1. Ti2Ru3Al [P4/mmm]: r2SCAN V/N 14.0 Å^3/atom
2. Mo3WO12 [P1]: PET-OMat-S (machine-learned potential) V/N 14.0 Å^3/atom
3. In2W3O12 [P213]: PBEsol V/N 19.9 Å^3/atom; vs experimental value: In2W3O12 (Pbcn): volume 18.38 Å³/atom (diffraction)
4. Cr3RhIr2 [Imma]: r2SCAN V/N 13.6 Å^3/atom
5. Sr2CuNi2GaTe2O12 [P-1]: r2SCAN+U V/N 13.4 Å^3/atom
6. Mo2RuCu [P4mm]: r2SCAN V/N 14.2 Å^3/atom
7. Sr4Sc4In3Ga [I4mm]: PBEsol V/N 30.3 Å^3/atom
8. BiCuNi2O6 [R-3]: r2SCAN+U+rVV10 V/N 10.7 Å^3/atom
9. Co4Au5 [I4/mmm], NSP calculation: PBEsol V/N 14.0 Å^3/atom
10. Cu5Te2F [P1]: r2SCAN+rVV10 V/N 17.1 Å^3/atom
11. CrMoRu [Imma]: HSE06 V/N 13.6 Å^3/atom
12. Ge3N4 [I-43d]: r2SCAN V/N 11.3 Å^3/atom